DFT results

* CuSnIrS4 (Imma, no. 74): DFT (r2SCAN) mean atomic volume 18.8 Å^3/atom
* BaPd3As (Imma): DFT (r2SCAN) mean atomic volume 21.8 Å^3/atom
* scandium sesquiselenide (Sc2Se3) (R-3c, no. 167): AM05 mean atomic volume 23.9 Å^3/atom
* lead monosulfide (PbS) (Amm2, no. 38), +0.5% isotropic strain within the (001) plane: DFT (r2SCAN) mean atomic volume 30.9 Å^3/atom [experiment: unstrained PbS (Fm-3m): volume = 25.98 Å³/atom (200 K, diffraction)]